tetragonal MnRu4Ga3 in I4/mmm, #139 by DFT-r2SCAN => density of states at the Fermi level 0.70 per eV per atom
tetragonal Sc4HfCo5 in P4/mmm, #123 by DFT-r2SCAN => real part of the dielectric function at 633 nm 9.6, imaginary dielectric function ε2(633 nm) 14
orthorhombic K2Na2Sb2F10·3H2O in Cmcm, #63 by DFT-r2SCAN => EFG Vzz (K) 0.44 ×10²¹ V/m², K quadrupolar asymmetry parameter ηQ 0.53, absolute value of eQV_zz/h at the potassium nucleus 0.645 MHz, frequency of the uppermost K NQR line 0.337 MHz, EFG Vzz (Na) -0.33 ×10²¹ V/m², Na quadrupolar asymmetry parameter ηQ 0.93
monoclinic BaV3O8 in P21/m, #11, neutral vacant O site (Va(O)), site 2e at 0.17 0.25 0.07, O-rich by r2SCAN+U => E_f 2.92 eV
orthorhombic CdPbAsSb in I212121, #24 by TM => D(E) averaged from about 0.4 eV below to about 0.4 eV above EF 0.180 states/eV per atom
tetragonal SrMgPt2Ga in I-4m2, #119 by DFT-r2SCAN => real part of the dielectric function at 633 nm -4.7, imaginary dielectric function ε2(633 nm) 12
triclinic BiTiO3 in P-1, #2 by r2SCAN+U+rVV10 => calculated density 7.37 g/cm3, E_hull (compound itself excluded from the hull) 51 meV per atom, N(EF) 0.04 per eV per atom
monoclinic Rb3ScSb2Te6 in C2/m, #12 by DFT-HSE06 => theoretical band gap 1.71 eV
triclinic V9Se8 in P1, #1 by r2SCAN shifted to the HSE06 gap => theoretical absorption onset relative to the band gap 0.16 eV, direct absorption edge (α = 10 μm⁻¹) 1.07 eV, α_dir(589 nm) 31 per μm, theoretical maximum power conversion efficiency of a 0.5 μm thick solar cell from direct absorption 24.0 %
monoclinic Ba2ZnIn2 in C2/m, #12 by DFT-r2SCAN => ρλ along the worst axis 42.9 ×10⁻¹⁶ Ω m²
rhombohedral ordered GeS0.5Se0.5 in R3m, #160 by DFT (LDA) => bulk modulus K 46 GPa
rhombohedral CaY2MgAu4 in R-3m, #166 by DFT-r2SCAN => EFG Vzz (Mg) -0.02 ×10²¹ V/m²
BaSrLa8Mg2 in I4/mmm by SOGGA => D(E) averaged from about 0.4 eV below to about 0.4 eV above EF 1.411 states/eV per atom
monoclinic K2Sn2S5 in C2/c, #15 by r2SCAN+rVV10 => electron density-of-states effective mass 1.0 mₑ, effective density of states for electrons at T = 300 K 2.5e+19 cm⁻³, energy separation to the next conduction band 0.00 eV, mh 1.4 mₑ, density of states effective mass of holes 2.2 mₑ, effective density of states in the valence band at 300 K 8.1e+19 cm⁻³
MgSc3Pd2, film, in (110) orientation,, about 12 Å thick, with Cd for the outermost Mg by DFT-r2SCAN => D(E) averaged from about 0.2 eV below to about 0.2 eV above EF 0.805 states/eV per atom
Pb3Sn2SeTe4 in R-3m, -0.8% biaxial strain in the (11-20) plane by PET-OMat-S (machine-learned potential) (remark: without LO-TO splitting) => highest phonon wavenumber at q = 0 (without LO–TO splitting) 139 cm-1
orthorhombic NiPtGa in Pnma, #62 by DFT-r2SCAN (remark: metallic, and in good metals electrons carry most of the heat) => B/G 4.27, compressional wave velocity 4.43 km/s, S-wave velocity VS 1.87 km/s, average sound speed v_avg 2.12 km/s, TD 267 K, lower limit of lattice thermal conductivity 0.81 W m⁻¹ K⁻¹
L21 Ni2TaGa by DFT-r2SCAN => real part of the dielectric function at 633 nm 13, imaginary dielectric function ε2(633 nm) 11
rhombohedral GaRhO3 in R3c, #161, no spin by r2SCAN+U => average volume per atom 10.2 A^3/atom
hexagonal HgCu in P-6m2, #187 by PET-OMAD-S (machine-learned potential) (remark: without LO-TO splitting) => highest phonon wavenumber at q = 0 (without LO–TO splitting) 192 cm-1
PtSi(101) [Pnma] on a PbS(111) [Fm-3m] substrate by r2SCAN+rVV10 => minimum atom–atom distance between film and substrate 2.43 Å
rhombohedral Ga in R-3m, #166, -0.75% biaxial strain in the (0001) plane by DFT-HSE06 => theoretical band gap 0.00 eV; vs experiment: unstrained Ga (Cmce): band gap 0 eV (a metal, no gap)
triclinic C28H26Mn2N4O10 in P-1, #2 by r2SCAN+rVV10 => depth of the opposite-spin VBM below the overall VBM 1.88 eV, spin splitting between the conduction band edges 0.13 eV
LuOI in P4/nmm by r2SCAN+rVV10 => rms displacement of Lu along c at 298 K 0.095 Å, rms displacement of Lu perpendicular to c at 298 K 0.072 Å, rms displacement of O along c at 298 K 0.103 Å, rms displacement of O perpendicular to c at 298 K 0.073 Å, rms displacement of I along c at 298 K 0.105 Å, rms displacement of I perpendicular to c at 298 K 0.127 Å
rhombohedral LaNi2RuGa4 in R-3m, #166 by DFT-r2SCAN => absolute value of eQV_zz/h at the nickel nucleus 3.72 MHz, frequency of the uppermost Ni NQR line 1.86 MHz, EFG Vzz (Ru) -1.67 ×10²¹ V/m², Ru quadrupolar asymmetry parameter ηQ 0.00, absolute value of eQV_zz/h at the ruthenium nucleus 18.5 MHz, frequency of the uppermost Ru NQR line 5.56 MHz
Zr2TiCo2Si3 in Cmc21, +2% biaxial strain in the (001) plane, other dimensions held by PET-MAD-S 1.6 (machine-learned potential) => strain energy 12.46 meV per atom, mean in-plane stress (negative in compression) 6.484 GPa
monoclinic BaSr5O6 in C2/m, #12 by DFT-HSE06 => theoretical minimum direct energy gap 4.44 eV, theoretical band-gap energy (incl. SOC) 4.41 eV
Zn2SiO4 phase III by DFT-r2SCAN => elastic stiffness constant C11 138 GPa, elastic stiffness constant C12 74.6 GPa, elastic stiffness constant C13 49.3 GPa, elastic stiffness constant C22 143 GPa, elastic stiffness constant C23 59.8 GPa, elastic stiffness constant C33 141 GPa
tetragonal CrHfF6 in I4/mmm, #139, spins alternating (001) planes by SCAN+rVV10 => total magnetic moment per atom 0.00 Bohr magnetons per atom
monolayer GeS on ZrSiTe by r2SCAN+rVV10 with HSE06 band edges (remark: this method failed a lab check: a barrier's change between two contacts, against spectra) => φBn 1.72 eV, φBp 0.679 eV
tetragonal Zr2TiO6 in P42/mnm, #136, at 300 K by DFT-r2SCAN => phonon frequency below which 50% of the heat is carried for a grain size of 100 nm 119 cm-1, phonon frequency below which 90% of the heat is carried for a grain size of 100 nm 291 cm-1
tetragonal Al2BiAs in I-42d, #122 by Boltzmann equation in r2SCAN+rVV10 => relative coherence contribution to the lattice thermal conductivity at 300 K (BTE, r2SCAN) 0.53 %, κL,max/κL,min at 300 K (r2SCAN, BTE) 1.19, lattice contribution to the thermal conductivity along the least conducting axis at 300 K, calculated by solving the BTE with the r²SCAN functional 17.21 W m⁻¹ K⁻¹, average phonon broadening relative to mode frequency at 300 K from the BTE with the r2SCAN functional 0.35 %, average lattice thermal conductivity at 300 K (r2SCAN+rVV10) 19.36 W m⁻¹ K⁻¹